{"compound": "monoclinic LaAuO3", "space_group": "P2/c, no. 13", "method": "hybrid DFT (HSE06)", "volume [Å³ per atom]": 14.8, "expt.": "LaAuO3 (Pbcm): volume 15.02 Å³/atom (diffraction)"}